{"compound": "Co3V", "space_group": "I4/mmm, no. 139", "system": "(100) slab, 5.2 Å film", "method": "DFT-PBEsol", "remark": "doubtful", "⟨dNN⟩ [Å]": 2.426, "distance between the top and bottom atomic planes of the slab [Å]": 3.540, "minimum distance between any two atoms [Å]": 2.412}
{"compound": "La2Ni15Rh2", "space_group": "R-3m, no. 166", "method": "DFT-r2SCAN", "magnetization M [μB per atom]": 0.50}
{"compound": "C", "space_group": "Fd-3m", "system": "-0.8% uniaxial strain along [001]", "method": "PBE0@PBE", "theoretical minimum direct band gap [eV]": 7.483, "measured": "unstrained C (diamond, Fd-3m): smallest direct gap = 7.3 eV (298 K)"}
{"compound": "Al2AsBP2", "space_group": "P3m1, no. 156", "method": "DFT-PBEsol", "min. optical phonon freq. at Γ (imag. as negative) [cm⁻¹]": 86.34, "orientation-averaged phonon thermal conductivity at 300 K [W/(m·K)]": 41.93, "phonon thermal conductivity κph in the plane normal to c at 300 K [W/(m·K)]": 45.91, "c-axis component of the lattice thermal conductivity tensor at 300 K [W/(m·K)]": 33.97, "average lattice thermal conductivity of the isotopically pure crystal at 300 K [W/(m·K)]": 42.20}
{"compound": "ordered Hf0.5Zr0.5SnS4", "space_group": "Pm, no. 6", "system": "freestanding sheet, 1 layer", "method": "rev-vdW-DF2", "cleavage energy [J/m2]": 0.29}
{"compound": "Hf2Sb", "space_group": "I4/mmm, no. 139", "method": "r2SCAN+rVV10", "E_form [eV/atom]": -0.48}
{"compound": "alpha-CsCl", "space_group": "Pm-3m", "method": "DFT-PBEsol", "shear modulus (VRH average) [GPa]": 10.94, "Hill-averaged Young's modulus [GPa]": 27.46, "elastic stiffness constant C11 [GPa]": 37.67, "elastic stiffness constant C12 [GPa]": 9.16, "elastic stiffness constant C44 [GPa]": 9.16, "measured": "shear modulus = 10.1 GPa, Young's modulus = 25 GPa (cubic, polycrystal, 293 K), C11 = 36.83 GPa (single crystal, 286 K), C12 = 9.2 GPa (cesium chloride), C44 = 8 GPa (CsCl type, 298 K)"}
{"compound": "rock-salt MgSe", "system": "-1.5% uniaxial strain along [110]", "method": "DFT-r2SCAN", "direction-averaged hole mass mh (harmonic mean) [m0]": 0.400, "E_strained − E_unstrained [meV per atom]": 1.735, "uniaxial stress (tension positive) [GPa]": -1.814}
{"compound": "Be2Co2Sm", "space_group": "C2/m, no. 12", "method": "DFT-r2SCAN", "remark": "4f moments left out", "magnetization M [μB per atom]": 0.00}
{"compound": "MAB phase AlB2Mn2", "method": "DFT-r2SCAN", "mass density [g/cm³]": 5.49, "cohesive energy per atom [eV/atom]": 4.88, "density of states at the Fermi level [per eV per atom]": 0.36}
{"compound": "Tl6MgO4", "space_group": "R3", "method": "r2SCAN+rVV10", "mass density [g/cm³]": 9.47, "E_compound − E_competing phases [meV per atom]": 113, "cohesive energy per atom [eV/atom]": 3.48}
{"compound": "GeN2Zn", "space_group": "R-3m, no. 166", "system": "-1% biaxial strain in the (0001) plane", "method": "DFT-PBEsol", "cell volume per atom [Å³ per atom]": 9.3, "measured": "unstrained GeN2Zn (Pna21): volume = 11.40 Å³/atom (diffraction)"}
{"compound": "Nb2W3", "space_group": "I4/mmm, no. 139", "method": "DFT-r2SCAN", "remark": "without LO-TO splitting", "ω_max(Γ) [cm⁻¹]": 254}
{"compound": "CsSbF6", "space_group": "P6322", "method": "DFT-r2SCAN", "mass density [g/cm³]": 3.10, "cohesive energy per atom [eV/atom]": 3.83}
{"compound": "Fe2GeO5", "space_group": "P-1", "method": "DFT-r2SCAN", "mass density [g/cm³]": 4.98, "E_compound − E_competing phases [meV per atom]": 54, "cohesive energy per atom [eV/atom]": 5.11}
{"compound": "AuCl10Cs4Sb", "space_group": "Cmmm, no. 65", "method": "r2SCAN+rVV10", "mass density [g/cm³]": 3.69, "E_compound − E_competing phases [meV per atom]": 27, "cohesive energy per atom [eV/atom]": 3.06}